Calculated properties

Formula	Space group	Case	experimental value	Functional	Remark	Result
orthorhombic silicon diphosphide	Pbam	temperature: 300, bands: hse06, carriers: holes, doping: 19	-	AMSET without the carriers' screening of phonons (r2SCAN's bands fitted to HSE06's, with spin-orbit coupling)	-	Seebeck coefficient with 10¹⁹ holes per cm³ at 300 K by AMSET 368 μV/K
Tl2SnS3	C2/m	-	density = 6.34 g/cm³ (monoclinic)	r2SCAN+rVV10	-	density 6.36 g/cm³; cohesive energy 3.40 eV/atom
Fe4O3(PO4)2	P-1	transition: Néel	-	r2SCAN linear response	-	Curie-Weiss temperature by linear response -851 K
NiYSb	F-43m	-	-	DFT-r2SCAN	-	density 7.05 g/cm³; energy above competing phases -57 meV/atom; cohesive energy 4.76 eV/atom
zinc-blende ZnS	F-43m	-	volume = 19.09 Å³/atom (diffraction)	DFT-PBEsol	-	volume 19 Å³ per atom
AlNiTiLi	F-43m	-	-	DFT-PBE	-	formation energy -0.5 eV per atom
SiHS	R-3	-	-	DFT-r2SCAN	-	density 1.67 g/cm³; energy above competing phases 53 meV/atom; cohesive energy 3.66 eV/atom
CrNaRb2F5	P4/mmm	-	-	DFT-HSE06	-	calculated band gap 4.1 eV
ZrLiSiAs	P4/nmm	-	-	anisotropic Eliashberg theory in PBEsol	-	superconducting temperature by anisotropic Eliashberg theory 0.0 K
TiLi4S4	I-4	-	-	DFT-r2SCAN	-	volume 21 Å³ per atom
RuY3I3	P21/m	-	-	r2SCAN+rVV10	-	density 5.63 g/cm³; energy above competing phases -9 meV/atom; cohesive energy 4.58 eV/atom; states at Fermi level 0.27 per eV per atom
iron antimonate	Pmn21	-	-	r2SCAN+U	-	largest atomic moment 3.84 μB; magnetisation 0.00 T; lead of parallel spins over the best other order -197.1 meV per magnetic atom
Zn7Ir10Sc3	C2/m	-	-	DFT-r2SCAN	-	density 14.52 g/cm³; cohesive energy 5.17 eV/atom; states at Fermi level 0.39 per eV per atom
zinc-blende ZnSe	F-43m	-	band gap = 2.7 eV (p-type)	DFT-PBE	-	calculated smallest direct gap 1.095 eV
lithium bismuthide	Fm-3m	(111) surface plane	Li3Bi (Fm-3m): surface ionisation energy = 3.6 eV (photoemissive threshold)	r2SCAN+rVV10	-	surface semilocal ionisation energy 2.82 eV; surface semilocal electron affinity 2.03 eV
ordered Hg0.5Cd0.5Te	P-4m2	-	-	DFT-PBEsol	without LO-TO splitting	highest zone-center phonon frequency 147 cm⁻¹
rock-salt europium monoxide	-	-	ordered moment = 6.9 μB (rock salt, for Eu), saturation magnetisation = 2.413 T (NaCl type)	DFT-r2SCAN	-	largest atomic moment 6.65 μB; magnetisation 2.53 T; size of the spin polarisation at Fermi level 84 %; lead of parallel spins over the best other order 22 meV per magnetic atom
ScBa2HO3	P4/nmm	-	-	r2SCAN+rVV10	-	change of the mean refractive index with pressure 6.37 10⁻³ per GPa; largest stress-optic coefficient 3.61 per TPa; largest acousto-optic figure of merit for longitudinal sound 4.70 10⁻¹⁵ s³/kg; largest Brillouin figure n⁷p²/ρv 94.8 10⁻⁹ m² s/kg
Cs2HfCl6	P-3m1	-	-	DFT-HSE06	-	net magnetic moment 0.0 μB per atom
MoTiHf2Si2	P21/m	-	-	WC	-	density of states within about 0.4 eV of the Fermi level 0.592 states/eV per atom; spin polarisation near the Fermi level -10.39 %; largest spin moment on one atom 0.397 μB
zinc-blende CdTe	F-43m	-0.5% biaxial strain in the (110) plane	unstrained CdTe (F-43m): electron mass = 0.111 m_e	DFT-PBEsol	-	mean electron effective mass 0.05 electron masses
SnMgLi	P-62m	-	-	DFT-PBEsol	-	volume 21 Å³ per atom
sodium indate	R-3m	-2.25% uniaxial strain along [0001]	-	DFT-PBEsol	-	volume 12 Å³ per atom
YSiBr	P-3m1	wavelength: 633, thickness: 10	-	PBE, for the best-conducting or the mean polarisation	-	energy of the lowest plasmon for the best-conducting or the mean polarisation 15.74 eV